First-principles data

## RbS3 in P-1
r2SCAN+rVV10 shifted to the HSE06 gap results
refractive index at 589 nm in a direction 57° from the b axis: 1.71
refractive index at 589 nm in a direction 33° from the b axis: 1.87
RI at 589 nm (28° from the c axis): 2.58

## strontium palladium aluminum germanide (Sr₂Pd₃AlGe₄) in P4̄m2
r²SCAN results
formation enthalpy: -0.67 eV per atom

## palladium platinum fluoride (PdPtF₆) in R3̄, temperature: 600 K
r²SCAN results
κ_ph ∥ a: 3.7 W/mK
lattice contribution to the b-axis thermal conductivity: 3.7 W/mK
c-axis lattice thermal conductivity: 5.2 W/mK

## K₂B₁₂F₁₂·4H₂O in P1̄
r²SCAN results
average partial charge on potassium by Bader partitioning: 0.92 e
average partial charge on hydrogen by Bader partitioning: 0.61 e
average partial charge on boron by Bader partitioning: 0.69 e
average partial charge on oxygen by Bader partitioning: -1.21 e
average partial charge on fluorine by Bader partitioning: -0.85 e

## double perovskite FeNaCs₂Cl₆
LDA results
lattice parameter along the a axis: 10.017 Å
observed: a = 10.333 Å (X-ray powder diffraction)

## intermetallic BaCaZn₄ in Immm
r²SCAN results
ε_2^inter(3 eV): 4.7
ε_2^inter(5 eV): 4.5

## barium bismuth sulfide (Ba₈Bi₅S) in I4̄
r2SCAN+rVV10 results
number of 5p electrons per barium atom in filled states: 6.0
Ba 5p-band center vs. E_F (occupied states): -13.45 eV
number of 6s electrons per bismuth atom in filled states: 1.8
Bi 6s-band center vs. E_F (occupied states): -9.37 eV
number of 6p electrons per bismuth atom in filled states: 4.8
Bi 6p-band center vs. E_F (occupied states): -0.83 eV

## scandium aluminum boride (Sc₃AlB₈) in P6/mmm
r²SCAN results
formation enthalpy: -0.70 eV per atom

## glassy Al₂₅Hf₁₂.₅O₆₂.₅ (at.%), substitutional cadmium on the aluminum site (Cd(Al)), avg. over sites
r²SCAN results
remark: the same calculation in HSE06 failed its lab check; a learned potential made the glass
ε(0/−) − E_v: 0.37 eV

## ScInS2 in R-3m
r²SCAN results
lattice parameter along the a axis: 3.757 Å
lattice parameter c: 22.30 Å

## sodium molybdenum chloride (NaMo₆Cl₁₃) in P1̄
r2SCAN+U+rVV10 results
C45: -2.7 GPa
C46: 0.7 GPa
C56: -1.1 GPa

## lithium zinc aluminum sulfide (LiZn₂AlS₄) in Pc
r²SCAN results
formation enthalpy: -1.22 eV per atom